Simulation summary

C4H4Br4O4Pb3 (space group Pbcn) by r2SCAN+rVV10 => calculated minimum direct energy gap 3.64 eV, bandgap calculated with spin–orbit coupling (SOC) 3.02 eV; vs measured: optical gap 3.71 eV (at an unstated temperature, from a Tauc plot of absorption)
AgAuH₂O₂ (space group No. 5) by r2SCAN+rVV10 => calculated minimum direct energy gap 2.05 eV
strontium bismuth vanadium oxide (Sr₂Bi₃V₃O₁₄) (space group No. 2) by DFT-HSE06 => calculated minimum direct energy gap 4.27 eV, bandgap calculated with spin–orbit coupling (SOC) 3.97 eV, calculated lowest direct bandgap including spin-orbit interaction 4.06 eV
gallium vanadium oxide (GaVO₄) (space group No. 220) by DFT-HSE06 => calculated minimum direct energy gap 5.36 eV